[PBEsol] PbGe3O8 (space group Cmmm): lowest optical phonon at the zone centre (negative if imaginary) = 90.93 cm⁻¹, mean linear thermal expansion coefficient at 300 K = 6.269 10⁻⁶/K, mean Grüneisen parameter at 300 K = 1.225, heat capacity at constant pressure at 300 K = 223.0 J/(mol K), entropy at 298.15 K = 208.4 J/(mol K)
[r2SCAN] Zn2SeS (space group P-4m2, no. 115): vibrational entropy (50 K) = 14.8 J/(mol K), vibrational entropy (100 K) = 44.4 J/(mol K), vibrational entropy (200 K) = 94.8 J/(mol K), vibrational entropy (298 K) = 130.4 J/(mol K), vibrational entropy (600 K) = 197.6 J/(mol K), vibrational entropy (1000 K) = 247.6 J/(mol K)
[r2SCAN] CuGe2P3 (space group Cc, no. 9): isochoric heat capacity (50 K) = 27.0 J/(mol K), isochoric heat capacity (100 K) = 66.0 J/(mol K), isochoric heat capacity (200 K) = 112.8 J/(mol K), isochoric heat capacity (298 K) = 130.8 J/(mol K), isochoric heat capacity (600 K) = 144.6 J/(mol K), isochoric heat capacity (1000 K) = 147.6 J/(mol K) [measured: CuGe2P3 (phase not stated): heat capacity = 130 J/(mol K) (300 K)]
[harmonic phonons (r²SCAN+U, with PBEsol+U's Born charges)] FeWO4 (space group P-1, no. 2), element: O: ratio of the lowest phonon gap's upper edge to its lower (1 if there is no gap) by r2SCAN+U = 1.01, zero-point energy by r2SCAN+U = 70.5 meV per atom, vibrational entropy at 298 K by r2SCAN+U = 114.0 J/(mol K), harmonic heat capacity at 298 K by r2SCAN+U = 111.6 J/(mol K), mean frequency of O's vibrations by r2SCAN+U = 470 cm⁻¹, mean force constant of O by r2SCAN+U = 253 N/m [measured: FeWO4 (P2/c): standard entropy = 131.6 J/(mol K) (298 K), heat capacity = 115 J/(mol K) (298.15 K, evaluated compilation)]
[r2SCAN] BaSrIrO4 (space group I4mm, no. 107): energy above hull = 59 meV/atom, cohesive energy = 5.33 eV/atom, states at Fermi level = 0.31 per eV per atom, unenhanced Sommerfeld coefficient = 5.18 mJ/(mol K²), density = 7.82 g/cm³, formation energy with spin-orbit coupling = -2.166 eV/atom
[r²SCAN+U] Ca3Mn(SO4)2(OH)6·3H2O (space group P63/mmc, no. 194): vibrational entropy (50 K) = 28 J/(mol K), vibrational entropy (100 K) = 119 J/(mol K), vibrational entropy (200 K) = 318 J/(mol K), vibrational entropy (298 K) = 490 J/(mol K), vibrational entropy (600 K) = 896 J/(mol K), vibrational entropy (1000 K) = 1256 J/(mol K)
[r2SCAN] hexagonal close-packed Al: isochoric heat capacity (50 K) = 3.2 J/(mol K), isochoric heat capacity (100 K) = 11.8 J/(mol K), isochoric heat capacity (200 K) = 20.0 J/(mol K), isochoric heat capacity (298 K) = 22.5 J/(mol K), isochoric heat capacity (600 K) = 24.3 J/(mol K), isochoric heat capacity (1000 K) = 24.7 J/(mol K) [measured: Al (phase not stated): heat capacity = 24.4 J/(mol K) (273 to 373 K, mean over range, rolled)]
[r2SCAN] Ti5P3 (space group P63/mcm, no. 193): vibrational entropy (50 K) = 7.2 J/(mol K), vibrational entropy (100 K) = 38.4 J/(mol K), vibrational entropy (200 K) = 118.4 J/(mol K), vibrational entropy (298 K) = 182.4 J/(mol K), vibrational entropy (600 K) = 312.0 J/(mol K), vibrational entropy (1000 K) = 411.2 J/(mol K)
[r2SCAN] Cu6ZnIn (space group Pmm2, no. 25): energy above hull = 28 meV/atom, cohesive energy = 3.43 eV/atom, states at Fermi level = 0.28 per eV per atom, unenhanced Sommerfeld coefficient = 5.20 mJ/(mol K²), density = 9.06 g/cm³
[r²SCAN+rVV10] BiIn2Se4 (space group Imma, no. 74): vibrational entropy (50 K) = 65.8 J/(mol K), vibrational entropy (100 K) = 147.7 J/(mol K), vibrational entropy (200 K) = 255.5 J/(mol K), vibrational entropy (298 K) = 322.7 J/(mol K), vibrational entropy (600 K) = 443.1 J/(mol K), vibrational entropy (1000 K) = 532.0 J/(mol K)
[r2SCAN] SrAg2BS4 (space group I-42m): energy above hull = 3 meV/atom, cohesive energy = 4.04 eV/atom, states at Fermi level = 0.38 per eV per atom, unenhanced Sommerfeld coefficient = 7.20 mJ/(mol K²), density = 4.70 g/cm³
[r²SCAN+U] BaVOF4 (space group Fdd2): isochoric heat capacity (50 K) = 36.4 J/(mol K), isochoric heat capacity (100 K) = 78.4 J/(mol K), isochoric heat capacity (200 K) = 124.6 J/(mol K), isochoric heat capacity (298 K) = 144.9 J/(mol K), isochoric heat capacity (600 K) = 165.2 J/(mol K), isochoric heat capacity (1000 K) = 170.8 J/(mol K)
[PBEsol+DMFT] NbS3 (space group Cmcm, no. 63): electronic heat capacity coefficient γ = 2.968 mJ/(mol K²)
[r2SCAN] TaPd4Zn5 (space group P4/mmm, no. 123): energy above hull = 45 meV/atom, cohesive energy = 3.63 eV/atom, states at Fermi level = 0.30 per eV per atom, unenhanced Sommerfeld coefficient = 7.2 mJ/(mol K²), density = 10.85 g/cm³, formation energy with spin-orbit coupling = -0.457 eV/atom
[PBEsol+DMFT] NbPt2S3Te3 (space group Cm, no. 8): electronic heat capacity coefficient γ = 17.289 mJ/(mol K²)
[r²SCAN+rVV10] Y2SnTe (space group I41/amd, no. 141): energy above hull = 0.0 meV/atom, cohesive energy = 4.96 eV/atom, states at Fermi level = 0.15 per eV per atom, unenhanced Sommerfeld coefficient = 1.40 mJ/(mol K²), density = 5.94 g/cm³, formation energy with spin-orbit coupling = -1.298 eV/atom
[r2SCAN] Pd2Ag5Au2 (space group P-1, no. 2): energy above hull = 8 meV/atom, cohesive energy = 3.36 eV/atom, states at Fermi level = 0.27 per eV per atom, unenhanced Sommerfeld coefficient = 5.85 mJ/(mol K²), density = 12.65 g/cm³, formation energy with spin-orbit coupling = -0.098 eV/atom
[PBEsol+DMFT] hexagonal Ni2In (space group P63/mmc): electronic heat capacity coefficient γ = 5.820 mJ/(mol K²)
[r²SCAN+rVV10] HfP2Se6 (space group R3, no. 146): isochoric heat capacity (50 K) = 78.3 J/(mol K), isochoric heat capacity (100 K) = 137.7 J/(mol K), isochoric heat capacity (200 K) = 185.4 J/(mol K), isochoric heat capacity (298 K) = 203.4 J/(mol K), isochoric heat capacity (600 K) = 218.7 J/(mol K), isochoric heat capacity (1000 K) = 222.3 J/(mol K)
[r²SCAN+rVV10] glassy Te0.46Ge0.27Ga0.14Si0.13 (remark: a learned potential made the glass): vibrational entropy at 300 K = 4.86 k_B per atom, zero-point energy = 27.6 meV/atom
[r2SCAN] KMo6S8 (space group R-3, no. 148): energy above hull = 29 meV/atom, cohesive energy = 4.79 eV/atom, states at Fermi level = 0.52 per eV per atom, unenhanced Sommerfeld coefficient = 18.6 mJ/(mol K²), density = 4.89 g/cm³
[r2SCAN] Ta4As5P3 (space group P1, no. 1): mean linear thermal expansion coefficient at 300 K = 6.156 10⁻⁶/K, mean Grüneisen parameter at 300 K = 1.297, heat capacity at constant pressure at 300 K = 274.2 J/(mol K), entropy at 298.15 K = 329.4 J/(mol K)
[r²SCAN+rVV10, harmonic] LiCa3AlAs2S2 (space group R3m, no. 160): ratio of the lowest phonon gap's upper edge to its lower (1 if there is no gap) by r2SCAN = 1.04, zero-point energy by r2SCAN = 40.4 meV per atom, vibrational entropy at 298 K by r2SCAN = 248.4 J/(mol K)
[r2SCAN] ZrSiS (space group P4/nmm, no. 129): vibrational entropy (50 K) = 2.1 J/(mol K), vibrational entropy (100 K) = 13.5 J/(mol K), vibrational entropy (200 K) = 43.5 J/(mol K), vibrational entropy (298 K) = 68.1 J/(mol K), vibrational entropy (600 K) = 116.7 J/(mol K), vibrational entropy (1000 K) = 154.2 J/(mol K)